Ba2NBr in R-3m by r²SCAN+rVV10 and r²SCAN → band center of the strongest IR absorption 145 cm-1, intensity of the strongest IR band 2070 km/mol, total intensity of the IR-active modes 2939 km/mol, ω_LO,max 411 cm-1
YbNiIn2 in Cmcm, -1% uniaxial strain along [010] by GGA-PBEsol → cell volume per atom 20.1 Å³/atom [measured: unstrained YbNiIn2 (Cmcm): volume = 21.08 Å³/atom (diffraction)]
GaTaNi2 in P63/mmc by r2SCAN meta-GGA → compression modulus 213 GPa
Fe3V in Fm-3m by r2SCAN meta-GGA → lightness in the CIE L*a*b* color space 79, colour parameter a* -5, CIE b* 2, CIELAB chroma 5